Values from experiment

Experiments find that CoSbS (ullmannite type, high-pressure modification, P213, Z = 4, 298 K) has a volume of the conventional unit cell of 199.6 Å³.
Experiments find that K4Fe3F12 (R-3m, hexagonal axes, Z = 3, 296 K, diffraction) has a volume of the conventional unit cell of 808.4 Å³.
Experiments find that Ba2Eu2Ti2Cu2O11 (P4/mmm, 19 atoms per cell, diffraction) has a volume of the conventional unit cell of 237.8 Å³.
Experiment gives EuB6 (cubic, CsCl type, Pm-3m, Z = 1) a volume of the conventional unit cell of 72.93 Å³.
Experiments find that K2LaCl5 (Pnma, Z = 4, 293 K, diffraction) has a volume of the conventional unit cell of 905.3 Å³.
Experiment gives Mn3CoSi (P213, Z = 4, 295 K, Guinier X-ray powder diffraction) a volume of the conventional unit cell of 243.5 Å³.
Experiment gives C5H6O3N3F (P21/m, 36 atoms per cell, 150 K, diffraction) a volume of the conventional unit cell of 351.4 Å³.
Experiment gives Na (α, P63/mmc, 2 atoms per cell) a volume of the conventional unit cell of 75.63 Å³.
Experiment gives Ag5Cd8 (cI52, I-43m, 52 atoms per cell) a volume of the conventional unit cell of 994 Å³.
Experiment gives NaCu3V4O12 (Im-3, 40 atoms per cell, polycrystal) a volume of the conventional unit cell of 381.6 Å³.
Experiment gives Na4PuO5 (β, I4/m, 20 atoms per cell) a volume of the conventional unit cell of 254.7 Å³.
Experiment gives UCu2Ge2 (I4/mmm, Z = 2, polycrystal, X-ray powder diffraction) a volume of the conventional unit cell of 168.9 Å³.